| Compound | Symmetry | Case | observed | Theory | Remark | Result |
|---|---|---|---|---|---|---|
| bixbyite In2O3 | - | (V_In–Si_In) defect complex | - | DFT-HSE06 | - | magnetic moment (q = -2) 0 μB |
| Ag4Zn | Immm, #71 | - | - | DFT-r2SCAN | metallic, and in good metals electrons carry most of the heat | ratio of bulk modulus to shear modulus 4.17; speed of longitudinal sound waves 3.74 km/s; speed of sound (transverse waves) 1.59 km/s; average speed of sound 1.80 km/s; Debye temp. 210 K; glass limit of κ_lat 0.59 W/(m·K) |
| AlPO4 | C2/m, #12 | - | AlPO4 (phase not stated): formation enthalpy = -1733.8 kJ/mol (single crystal, 298 K) | DFT-r2SCAN | - | formation energy per atom -2.78 eV/atom |
| ScCuNiSn | F-43m, #216 | - | - | DFT-HSE06 | - | lowest zone-center optical phonon frequency (negative if imaginary) 112.1 cm⁻¹ |
| Ti2VFe3 | P4/mmm, #123 | - | - | DFT-r2SCAN | - | density of states at the Fermi energy 0.59 per eV per atom |
| AuHf | P4/nmm | (001) surface, 12.5 Å film | - | DFT-r2SCAN | - | average distance from each atom to its closest neighbor 2.808 Å; separation of the film's two opposite outermost atomic planes 10.54 Å; shortest interatomic contact 2.755 Å |
| Pd2Cu5Ag | I4/mmm | - | - | DFT-r2SCAN | - | modulus of elasticity in shear 49.4 GPa; elastic modulus 134 GPa; Poisson coefficient 0.36; density 10.1 g/cm³; bulk modulus 158 GPa; elastic anisotropy (universal index) 1.8 |
| Hf0.233Ta0.767C | Fm-3m | random alloy | - | DFT-r2SCAN | - | volume 11.4 Å3/atom |
| KZnAs | P-6m2 | P substituting for As, 1 in 12 | - | r2SCAN+rVV10 | - | substitutional energy 0.03 eV |
| Fe2ZnAl3 | P4/mmm, #123 | - | - | DFT-r2SCAN | The state that began with all its spins parallel has lost its moments, and lies 73 meV per spin above this order in r2SCAN, which is far less than parallel spins do in the model. So its spins don't follow the model, and none of these values can be relied on | T_N 580 K; MFA critical temperature T_c 927 K; Weiss temperature -1250 K; bandwidth of the spin-wave dispersion 427 meV; highest magnon speed 120 km/s |
| NbIBr3 | Immm, #71 | - | - | r2SCAN + spin-orbit coupling | - | spin splitting ΔE_VB 0.00 meV; k-linear spin-splitting coefficient of the valence band 0.00 eV Å; conduction-band spin splitting 0.00 meV; CB spin-splitting coefficient α 0.00 eV Å |
| Cs2TaClF6 | C2/m, #12 | - | - | DFT-HSE06 | - | calculated bandgap 4.64 eV |
| Ca5(PO4)3 | P63/m, #176 | - | - | Boltzmann equation in r2SCAN | - | mean relative phonon linewidth at room temperature (BTE, r2SCAN) 8.92 % |
| VTe2 | C2/m | - | - | r2SCAN+rVV10 | - | directionally averaged linear thermal expansion coefficient α_L at 100 K 12.0 ppm/°C; directionally averaged linear thermal expansion coefficient α_L at 200 K 14.8 ppm/°C; directionally averaged linear thermal expansion coefficient α_L at room temperature 15.5 ppm/°C |
| K2NaFeCl6 | Fm-3m | - | - | r2SCAN+U+rVV10 | - | E_above_hull 7 meV atom⁻¹; density 2.43 g/cm³ |
| LaOsAl2 (010) surface | Cmcm, #63 | - | - | RPBE | - | RPBE-calculated nitrogen adsorption energy ΔE_N* -0.84 eV |
| Tl2CrCl6 | Fm-3m, #225 | - | - | DFT-HSE06 | - | size of the largest magnetic moment inside any chromium atomic sphere 2.59 μB; size of the largest magnetic moment inside any thallium atomic sphere 0.14 μB |
| Mg2ZrPd2 | Cmmm, #65 | - | - | DFT-r2SCAN | - | N_4d(E_F) of Zr in states/(eV·Zr atom) 1.66; N_4d(E_F) of Pd in states/(eV·Pd atom) 0.27 |
| AgAsO3 | C2/m | electrons | - | HSE06 + spin-orbit coupling | - | Seebeck coefficient α for a doping density of 1e+18/cm³ at 600 K -433 uV/K; Seebeck coefficient α for a doping density of 1e+19/cm³ at 600 K -240 uV/K; Seebeck coefficient α for a doping density of 1e+20/cm³ at 600 K -85 uV/K |
| Sn3O4 | Pbam, #55 | - | - | r2SCAN + spin-orbit coupling | The undoped crystal's own electrons and holes change the coefficient by 10 μV/K or more up to 10¹⁸ per cm³ at 900 K, and the second set's often at heavier doping and lower temperature too. Those values hang on the gap, and on giving electrons and holes the same relaxation time. r2SCAN usually makes a gap too narrow. HSE06 gives these bands a gap of 1.77 eV | undoped electrical conductivity over relaxation time along the a axis at 600 K 1.1e-05 ×10¹⁸ per Ω m s; undoped electrical conductivity over relaxation time along the a axis at 900 K 0.0014 ×10¹⁸ per Ω m s; undoped conductivity σ along lattice vector b divided by scattering time τ at 600 K 1.9e-05 ×10¹⁸ per Ω m s; undoped conductivity σ along lattice vector b divided by scattering time τ at 900 K 0.0025 ×10¹⁸ per Ω m s; undoped electrical conductivity over relaxation time along the c axis at 600 K 5.2e-05 ×10¹⁸ per Ω m s; undoped electrical conductivity over relaxation time along the c axis at 900 K 0.0078 ×10¹⁸ per Ω m s |
| Y2PdCu3 | Pmm2, #25 | - | - | DFT-r2SCAN | - | real dielectric function ε_1(633 nm) -10; ε″(633 nm) 9.3 |
| C20H30Cl2O2P2Pt | P-1, #2 | - | - | DFT-HSE06 | - | calculated bandgap 4.24 eV |
| Sr6Ni5O15 | R32, #155 | - | - | r2SCAN+U | - | specific isochoric heat capacity c_v at T = 298 K 0.478 J g⁻¹ K⁻¹ |
| Hf2Zn3Ga | Fmmm, #69 | - | - | DFT-r2SCAN | - | λ_dip (reflectance) 410 nm; reflectance at the dip 40 % |
| brownmillerite Sr2In2O5 | - | - | - | DFT-r2SCAN | - | n_a 1.990; refractive index for light polarized along the b axis 1.951; refractive index for polarisation parallel to the c-axis 1.953 |
| La4AgAl | P21/m, #11 | - | - | DFT-r2SCAN | - | spectral width of the indefinite-permittivity range 0.00 eV; ⟨ε_2^inter⟩ (800–2500 nm) 46 |
| BaSrNiWO6 | F-43m, #216 | - | - | DFT-HSE06 | - | calculated bandgap 4.55 eV |
| CuAg2O | C2/m, #12 | - | - | PBEsol+U | - | electronic DOS in a window of about ±0.4 eV centered on the Fermi energy 0.272 states/eV per atom |
| Ta3Sn | Pm-3n, #223 | -1% uniaxial strain parallel to [111] | unstrained Ta3Sn (Pm-3n): volume = 18.36 Å³/atom (diffraction) | DFT-PBEsol | - | volume 18.2 Å3/atom |
| Mn2CrS6 | C2/m, #12 | - | - | r2SCAN+rVV10 | - | magnitude of e²qQ/h at the Cr site 1.44 MHz; highest NQR transition frequency for Cr 0.772 MHz |
| Ba2LuZrHO5 | Cm | - | - | an estimate of Ce³⁺'s light (r2SCAN+U ΔSCF and a learned potential's force constants) | - | predicted Stokes shift ΔS of the Ce³⁺ activator 0.39 eV; estimated bandwidth of each component of the Ce³⁺ emission doublet at room temperature 298 meV |
| Ba3Ca2Si2N6 | C2/c, #15 | n-type conduction | - | r2SCAN + spin-orbit coupling | - | Seebeck coefficient α for a doping density of 1e+18/cm³ at room temperature -429 uV/K; Seebeck coefficient α for a doping density of 1e+19/cm³ at room temperature -237 uV/K; Seebeck coefficient α for a doping density of 1e+20/cm³ at room temperature -83 uV/K |